Computed values

Compound, Symmetry, Case, Functional, Remark, Result, measured
indium monoselenide (0001) [P6₃/mmc] covered by cesium hexafluorogermanate (111), -, -, r2SCAN+rVV10 with HSE06 band edges, -, VBM of Cs₂GeF₆ relative to InSe -4.06 eV; CBM of Cs₂GeF₆ relative to InSe 3.62 eV, -
YHfPt₄Ga₂, #187, "(11-20) slab, 6.4 Å thick film", HSE06, doubtful: it includes the strain energy of another functional's geometry, specific surface energy 1.6 J/m^2, -
Sn₃S₂Se₂Te₂, #156, -, LDA, -, atomic volume 25 Å³/atom, -
AlGeTaO₆, #102, -, SevenNet-0 (machine-learned potential), -, minimum optical phonon frequency ω_min at the Γ point (imaginary modes negative) 77.13 cm⁻¹, -
GdPd₂O₄, #88, -, r2SCAN, "metallic, and in good metals electrons carry most of the heat", bulk-to-shear modulus ratio 2.81; longitudinal wave speed c_L 5.44 km s⁻¹; transverse speed of sound 2.67 km s⁻¹; mean sound velocity v_m 3.00 km s⁻¹; T_D 389 K; κ_min 1.1 W m-1 K-1, -
MoSi₂ (molybdenum disilicide), #180, (11-22) slab, r2SCAN, -, electron work function 4.5 eV, MoSi2 (I4/mmm): work function 4.73 eV
SrAg₂Ga₂, #139, -, r2SCAN, -, "CIELAB lightness 91; CIELAB a* (+ red, − green) -2; CIELAB b* 5; metric chroma C*_ab 6", -
FePt₃, #139, +0.75% (001) biaxial strain, HSE12s, -, total magnetic moment per atom 1.2 μB/atom, "unstrained Fe0.25Pt0.75 (alloy, Fm-3m): saturation moment per atom 0.94 μB (4.2 K, magnetization)"